DFT results

Crystal; Symmetry; Case; Theory; Remark; Result; measured
NbC; Immm; -; LAK; -; theoretical electronic band gap 0.00 eV; NbC (Fm-3m): band gap = 0 eV (a metal, no gap)
PdAu; Pm-3m; 1 + 1 superlattice; r2SCAN-L; doubtful: the average over energy may be far from the value at the Fermi level itself, and can even change the other way; mean density of states in a window of roughly ±0.4 eV centred on E_F 0.872 states/eV per atom; -
silver indium sulfide (110) [I-42d] covered by zinc germanium arsenide (110) [I-42d]; -; -; r2SCAN+rVV10; -; "ideal work of separation 1.39 J/m2; shortest interatomic distance across the interface 2.30 Å; interface dipole barrier -0.20 eV"; -
Zr2GaC; P63/mmc; -; DFT-r2SCAN; -; "free-carrier plasma frequency 3.92 eV; v_F,rms 5.74 ×10⁵ m/s; electrical resistivity times electron MFP 19.1 ×10⁻¹⁶ Ω m²; plasma frequency along the direction where it is lowest 1.85 eV; highest plasma frequency ω_p in any direction 4.62 eV; ρλ product along the best axis 14.1 ×10⁻¹⁶ Ω m²"; -
Mg2V2O7; C2/c; -; DFT-r2SCAN; -; "B/G ratio 1.69; longitudinal sound velocity v_L 5.97 km s⁻¹; shear wave velocity 3.43 km s⁻¹; average sound velocity 3.81 km s⁻¹; Debye temperature 479 K; minimum lattice contribution to the thermal conductivity 1.3 W/m-K"; -
Gd2ZrO5; Cmcm; -; DFT-r2SCAN; -; "max. atomic moment 6.83 Bohr magnetons; magnetization 0.00 T; energy change from FM to the most stable non-FM ordering -4 meV per magnetic atom"; -
Na2HgGeTe4; I-42m; -; Boltzmann equation in the hybrid HSE06; -; average frequency-normalised phonon broadening at 300 K at the HSE06 level 36.1 %; -
AlSCl; P3m1; +1.5% uniaxial strain along [1-100]; HSE06+BSE; -; "electron–hole binding energy of the lowest direct excitonic state 0.429 eV; excitation energy of the lowest-lying bright excitonic state 4.561 eV; index of refraction at 589 nm (excitons included) 2.080"; -
C2H5Cl; P21/c; -; r2SCAN+rVV10; -; "modulus of elasticity in shear 4.7 GPa; elastic modulus 11.9 GPa; Poisson's ratio (μ) 0.28; D_calc 1.34 g/cm³; bulk modulus 8.9 GPa; Ranganathan–Ostoja-Starzewski anisotropy index 0.97"; -
Sc3FeGa3Ge2; P-62m; -; DFT-r2SCAN; -; "elastic constant C11 171 GPa; elastic constant C12 52.1 GPa; elastic constant C13 62.4 GPa; elastic constant C33 195 GPa; elastic constant C44 85.5 GPa"; -
CaIr2RhAl4; R-3m; (10-10)-oriented surface, 3.6 Å film; DFT-HSE06; -; theoretical electronic band gap 0.00 eV; -
CrTi5(PO4)6; P1; -; r2SCAN+U; -; "modulus of elasticity in shear 50.5 GPa; elastic modulus 136 GPa; Poisson's ratio (μ) 0.35; D_calc 3.25 g/cm³; bulk modulus 148 GPa; Ranganathan–Ostoja-Starzewski anisotropy index 0.33"; -